DFT results

r2SCAN + spin-orbit coupling gives SnBeCu2Se4 [I-4, #82] (remark: The undoped crystal's own electrons and holes change the coefficient by 10 μV/K or more up to 10¹⁸ per cm³ at 600 K and up to 10¹⁹ at 900 K, and the second set's often at heavier doping and lower temperature too. Those values, of which some even have their sign reversed, hang on the gap, and on giving electrons and holes the same relaxation time. r2SCAN usually makes a gap too narrow. HSE06 gives these bands a gap of 1.12 eV) a undoped Seebeck coefficient (a, 300 K) of -587 μV/K, a undoped Seebeck coefficient (a, 600 K) of -296 μV/K, a undoped Seebeck coefficient (a, 900 K) of -203 μV/K, a undoped Seebeck coefficient (c, 300 K) of -496 μV/K, a undoped Seebeck coefficient (c, 600 K) of -201 μV/K and a undoped Seebeck coefficient (c, 900 K) of -90 μV/K.

r²SCAN gives Sr2CuWO6 (strontium copper tungstate) [I4/mmm, #139] a states at Fermi level with spin-orbit coupling of 0.017 per eV per atom.

r²SCAN gives ZnV5 [Cmmm, #65] an electrons per atom (filled shells, V 3d) of 4.0, a band centre from the Fermi level (filled shells, V 3d) of -1.38 eV, an electrons per atom (filled shells, Zn 3d) of 9.9 and a band centre from the Fermi level (filled shells, Zn 3d) of -7.55 eV.

diffusion Monte Carlo on cohesion (with LDA's fixed nodes, against r2SCAN+rVV10) gives B4O5S [C2, #5] a correction by diffusion Monte Carlo to the cohesive energy of -0.10 eV per atom.

r²SCAN gives IrRb4O5 [I4, #79] a distance to the next valence band of its spin of 0.00 eV.

r²SCAN gives MnSi3P5 [P1, #1] a volume of 15.8 Å³/atom.

HSE06 gives Pd3In2 [I4/mmm] (on the lattice of Pd3Al2) a lowest optical phonon at the zone centre (negative if imaginary) of 128.0 cm⁻¹.

AM05 predicts that a Li dopant on an Au site (Li_Au) in Ga2CuAuLa [Cmme, #67] (1 in 6) has a density of states within about 0.4 eV of the Fermi level of 0.569 states/eV per atom.

r²SCAN predicts that CaAu2Ga [Pnma] has a colour CIELAB (L*) of 80, a colour CIELAB (a*) of 1, a colour CIELAB (b*) of -2 and a colour CIELAB (C*) of 2.

rMS-RPBEl predicts that Al4Ir6VTa [I4/mmm, #139] (+2.4% uniaxial strain along [001], other dimensions held) has a density of states within about 0.4 eV of the Fermi level of 0.379 states/eV per atom, an energy relative to the unstrained cell of 8.868 meV/atom and a uniaxial stress, positive in tension of 8.486 GPa.

r2SCAN+rVV10 gives La3CTe2 [C2/c, #15] a field gradient Vzz (C) of 1.16 ×10²¹ V/m², a field gradient's asymmetry (C) of 0.18, a field gradient Vzz (Te) of -4.25 ×10²¹ V/m² and a field gradient's asymmetry (Te) of 0.71.

r²SCAN gives RuZnY2O6 [P21/m, #11] a largest atomic moment of 1.10 μB, a magnetisation of 0.00 T and a lead of parallel spins over the best other order of -3 meV per magnetic atom.

r²SCAN gives Rh6TmSi4 [P-6m2, #187] a volume of 14.3 Å³/atom.

HSE06 gives a Pt dopant on a Si site (Pt_Si) in amorphous Si–N–O (36.4 at.% Si, 18.2 at.% N and 45.5 at.% O) (mean over sites) (remark: this method failed its lab check in oxides; a learned potential made the glass; HSE06 spreads holes too much in silica) a transition level above valence band (+1/0) of 0.26 eV, a transition level below conduction band (+1/0) of 5.20 eV, a transition level above valence band (0/-1) of 1.80 eV, a transition level below conduction band (0/-1) of 3.65 eV, a transition level above valence band (-1/-2) of 3.32 eV and a transition level below conduction band (-1/-2) of 2.14 eV.

r²SCAN predicts that Sr2CuO3 [Immm] has a highest mode slope of 8.9 cm-1/GPa, a highest mode Gruneisen parameter of 1.78, a least Gruneisen parameter of modes from 50 cm-1 of 0.97 and a bulk modulus of 106 GPa.

r²SCAN gives BiPd3Sr2 [R-3m, #166] an electrons per atom (filled shells, Pd 4d) of 9.5, a band centre from the Fermi level (filled shells, Pd 4d) of -2.75 eV, an electrons per atom (filled shells, Bi 6s) of 1.8, a band centre from the Fermi level (filled shells, Bi 6s) of -11.41 eV, an electrons per atom (filled shells, Bi 6p) of 3.8 and a band centre from the Fermi level (filled shells, Bi 6p) of -3.35 eV.

r2SCAN+rVV10 gives MgNa2Te2 [Ibam, #72] a field gradient Vzz (Na) of -0.68 ×10²¹ V/m², a field gradient's asymmetry (Na) of 0.42, a quadrupole coupling size (Na) of 1.70 MHz, a highest NQR line (Na) of 0.876 MHz, a field gradient Vzz (Mg) of 0.50 ×10²¹ V/m² and a field gradient's asymmetry (Mg) of 0.35.

r²SCAN gives BaMgP2O7 [P21/c] (at 300 K) a frequency below which heat is carried (50%) of 48 cm-1.

r²SCAN predicts that In2YBa3O6 [P-3m1, #164] has a volume of 19.3 Å³/atom.

r2SCAN+U gives Mn2Ti3VP6O24 [P1, #1] a mean Bader basin volume (Mn) of 11.6 Å³, a mean Bader basin volume (Ti) of 7.2 Å³, a mean Bader basin volume (V) of 7.9 Å³, a mean Bader basin volume (P) of 2.8 Å³ and a mean Bader basin volume (O) of 15.5 Å³.

r²SCAN predicts that Mo2Cu3O10 [P21/c, #14] has a percent change of axes for 1 percent of volume (a) of 0.63, a percent change of axes for 1 percent of volume (b) of 0.26 and a percent change of axes for 1 percent of volume (c) of 0.41.

PBE0 predicts that HoNiSb [F-43m] (on the r2SCAN structure) (remark: 4f levels left out) has a calculated band gap of 1.03 eV. When it is measured, the band gap is 0.15 eV (thermal activation gap).

PBEsol predicts that indium vanadate-V (+3% biaxial strain in the (001) plane) has an energy relative to the unstrained cell of 15.21 meV/atom and a mean in-plane stress, positive in tension of 6.994 GPa.

r2SCAN+rVV10 predicts that Pn-3m SiC2N4(100) on R3m Ga3PO7(11-20) has a shortest distance across of 1.66 Å.

r2SCAN+U gives PuCa6O8 [Fm-3m, #225] a sizes of spin moments (with spin-orbit coupling, Pu) of 3.43 μB and a net spin moment (with spin-orbit coupling) of 3.86 μB per formula unit.

r2SCAN+rVV10 gives Cs2PtC2(10-10) [P-3m1] with an YbIn(110) [Pm-3m] overlayer (remark: this method failed a lab check: work of separation) a work of separation of 0.44 J/m².

PET-MAD-S 1.6+D3(BJ) (machine-learned potential) gives MgZnTe2 [Pm] a volume of 30.5 Å³/atom.

r²SCAN predicts that GaTb3O6 [Cmc21, #36] (remark: signs depend on the cell's orientation) has an electrons' part of the Pockels coefficient (r33) of 0.47 pm/V, an electrons' part of the Pockels coefficient (r23) of -0.24 pm/V, an electrons' part of the Pockels coefficient (r51) of -0.30 pm/V, an electrons' part of the Pockels coefficient (r13) of -0.31 pm/V and an electrons' part of the Pockels coefficient (r42) of -0.23 pm/V.

r2SCAN+rVV10 shifted to the HSE06 gap predicts that ZrIn3Cl7 [Cm, #8] has a refractive index at long wavelengths of 2.10, an electronic permittivity of 4.43, a refractive index at 589 nm of 2.27, a birefringence at long wavelengths of 0.178, a birefringence at 589 nm of 0.273 and an onset of direct absorption at 1 per μm of 2.62 eV.

r²SCAN predicts that HfZr5Zn6 [Cmmm] has an elastic constant (C11) of 205 GPa, an elastic constant (C12) of 46.6 GPa, an elastic constant (C13) of 97.5 GPa, an elastic constant (C22) of 205 GPa, an elastic constant (C23) of 97.8 GPa and an elastic constant (C33) of 155 GPa.

r²SCAN gives PdSc3Se [Cmcm, #63] a width of hyperbolic range of 0.00 eV and a mean interband ε2 from 800 to 2500 nm of 29.

r²SCAN predicts that WAlInO6 [P-31c, #163] (at 600 K) has a frequency below which heat is carried (50%) of 71 cm-1 and a frequency below which heat is carried (90%) of 201 cm-1.